Calculated properties

Br [P2_1/c, monoclinic]
functional: rVV10
lowest Γ-point phonon frequency excluding acoustic modes (imaginary reported as negative): -25.70 1/cm

LuOF [R-3m, rhombohedral]
functional: r2SCAN meta-GGA
bulk modulus: 160 GPa

RhO2 [I4/m, tetragonal]
functional: DFT (PBEsol)
E_f: -0.8 eV per atom
experiment: RhO2 (P42/mnm): formation enthalpy = -245 kJ/mol, or -0.846 eV per atom (extrapolated from measurements at 850 to 1,050 K, at 298 K, from a solid-state electrochemical cell's emf)

Sr2Cu3Si2 [C2/m, monoclinic]
functional: r2SCAN meta-GGA
volume-normalised absorption cross-section of a small spherical particle in water over 400–700 nm: 20 μm²/μm³
volume-normalised absorption cross-section of a small spherical particle in water over 700–1350 nm: 7.4 μm²/μm³

Ba3SiO [Pm-3m, cubic]
functional: r2SCAN+rVV10
shortest Ba–O distance: 2.67 Å
shortest Ba–Si distance: 3.77 Å

MgHg3S2Se2 [R3m, rhombohedral], at the lattice parameters of MgCd3S2Se2
functional: DFT (PBEsol)
lowest Γ-point phonon frequency excluding acoustic modes (imaginary reported as negative): 18.36 1/cm

Y3Ru2 [I4/mmm, tetragonal]
functional: r2SCAN+rVV10
resistivity–mean free path product along the worst axis: 18.1 ×10⁻¹⁶ Ω m²

linarite (PbCu(SO4)(OH)2)
functional: r2SCAN+rVV10
distance to the convex hull: 10 meV/atom
cohesive energy E_c: 4.24 eV per atom
density: 5.44 g/cm³
energy of formation including the spin-orbit interaction: -1.292 eV per atom
experiment: density = 5.4 g/cm³ (linarite)

Sc2C [P-3m1, trigonal]
functional: r2SCAN meta-GGA
elastic shear modulus: 34.5 GPa
modulus of elasticity in tension: 90.7 GPa
Poisson's ratio σ: 0.32
density: 3.13 g/cm³
B: 80.3 GPa
universal anisotropic index: 7.5

CuMgP2O7 [P-1, triclinic]
functional: r2SCAN+U
antiferromagnetic-to-paramagnetic transition temperature: 8.8 K
MFA critical temperature T_c: 16 K
paramagnetic Curie temperature θ_p: -15 K
bandwidth of the spin-wave dispersion: 8.6 meV
maximum magnon propagation speed: 6.5 km/s
minimum magnon velocity v_min: 0.77 km/s

Rh4Ir6NiRu [P-1, triclinic]
functional: PET-OMat-S (machine-learned potential)
remark: without LO-TO splitting
maximum zone-center phonon frequency (no LO-TO splitting): 223 1/cm

ZnRh2O4 [Fd-3m]
functional: r2SCAN meta-GGA
volume per atom: 11 Å³/atom
experiment: volume = 11.12 Å³/atom (diffraction)

LaY2MgCo [P4/mmm, tetragonal]
functional: r2SCAN meta-GGA
volume magnetization μ_0M: 0.037 T
DOS spin polarization at E_F: 26 %

hexagonal Cr2AlC(0001) on a TaN(10-10) [P-62m] substrate
functional: r2SCAN+rVV10
work of separation (WoS): 4.57 J m-2
minimum atom–atom distance between film and substrate: 1.90 Å
work function difference (film minus the substrate): 0.0161 eV

LiMnNpS4 [C2/c, monoclinic]
functional: r2SCAN shifted to the HSE06 gap
calculated absorption onset energy minus bandgap: 0.09 eV
photon energy at which the direct absorption coefficient reaches 10 μm⁻¹: 1.16 eV
absorption coefficient at 589 nm from direct transitions: 19 per μm
ideal solar cell efficiency η (thickness L = 0.5 μm, direct absorption): 27.1 %

GdCoSi [P4/nmm, tetragonal]
functional: r2SCAN meta-GGA
Gd c-axis RMS displacement at 298 K: 0.079 Å
rms vibrational amplitude of gadolinium in a direction perpendicular to c at 298 K: 0.072 Å
Co c-axis RMS displacement at 298 K: 0.076 Å
rms vibrational amplitude of cobalt in a direction perpendicular to c at 298 K: 0.062 Å
Si c-axis RMS displacement at 298 K: 0.087 Å
rms vibrational amplitude of silicon in a direction perpendicular to c at 298 K: 0.068 Å

RhPd4Pt5 [P4/mmm]
functional: r2SCAN meta-GGA
Rh 4d partial density of states at the Fermi level per eV per Rh atom: 1.55
Pd 4d partial density of states at the Fermi level per eV per Pd atom: 1.32
Pt 5d partial density of states at the Fermi level per eV per Pt atom: 1.40

Sr2Al2O5 [Ima2, orthorhombic], substitutional Hg impurity at the Al site (Hg_Al)
functional: r2SCAN, against HSE06's band edges
acceptor level position above E_v: 1.34 eV
deepest defect level measured from the nearest band edge: 1.34 eV

Sn4HgSeTe4 [I4mm]
functional: HSE06 hybrid DFT
mean density of states in a window of roughly ±0.2 eV centred on E_F: 0.212 states/eV per atom

ordered Ba0.25Sr0.75Ni [P3m1, trigonal]
functional: r2SCAN meta-GGA
density: 4.45 g/cm³
ΔE vs. competing phases: 22 meV/atom
cohesive energy E_c: 3.28 eV per atom
N(E_F): 0.45 per eV per atom

AuCu3Li4 [P4/mmm, tetragonal]
functional: DFT (PBEsol)
lowest Γ-point phonon frequency excluding acoustic modes (imaginary reported as negative): 74.68 1/cm

Li2AlF6 [P-3m1, trigonal]
functional: DFT (PBEsol)
remark: without LO-TO splitting
maximum zone-center phonon frequency (no LO-TO splitting): 618 1/cm

full-Heusler Ru2CrAl [Fm-3m]
functional: r2SCAN+SOC
orbital magnetic moment of chromium with spins along c: -0.014 μ_B

tetragonal CsAgO(110) on an orthorhombic ZnGeN2(010) substrate
functional: r2SCAN+rVV10
work of separation (WoS): 0.73 J m-2
minimum atom–atom distance between film and substrate: 1.76 Å
potential step due to the interface dipole: -2.86 eV

CaRhZn2 [R3m, rhombohedral], at the lattice parameters of CaAgZn2
functional: r2SCAN meta-GGA
⟨d_NN⟩: 2.640 Å
average Rh-site bond length (10 nearest neighbors): 2.851 Å

LiTiIrSn [F-43m, cubic], at the lattice parameters of LiHfIrSn
functional: PET-OMat-S (machine-learned potential)
bulk modulus: 106 GPa

Ba2SnS3F2 [Pnma, orthorhombic]
functional: r2SCAN meta-GGA
elastic tensor component C11: 79.8 GPa
elastic tensor component C12: 33.9 GPa
elastic tensor component C13: 21.7 GPa
elastic tensor component C22: 78.6 GPa
elastic tensor component C23: 33.3 GPa
elastic tensor component C33: 60.9 GPa

MgTiGa6 [P4/mmm, tetragonal]
functional: r2SCAN meta-GGA
mean density of states in a window of roughly ±0.2 eV centred on E_F: 0.359 states/eV per atom

V4AuGaC2 [P-6m2, hexagonal]
functional: PBEsol+SOC
superconducting Tc (mu* = 0.10): 0.00 K
superconducting Tc (mu* = 0.16): 0.00 K

Ag3NpCl8 [R-3m, rhombohedral]
functional: r2SCAN+rVV10
DOS-weighted average of E − E_F over occupied Cl 3p states: -2.84 eV

CaCoAs2 [P4/nmm, tetragonal]
functional: r2SCAN+SOC
orbital moment μ_L of Co with magnetisation parallel to [1 −1 0]: 0.059 μ_B

As2TeSe2 [R3m, rhombohedral]
functional: r2SCAN+rVV10 and r2SCAN
most intense Raman peak: 147 1/cm
integrated intensity of the strongest Raman line as a percentage of the total: 61
scattering efficiency of the strongest Raman line: 1.2e+06 ×10⁻⁹ per cm per sr
Raman scattering efficiency integrated over the whole spectrum: 2e+06 ×10⁻⁹ per cm per sr
average electronic dielectric constant: 31.42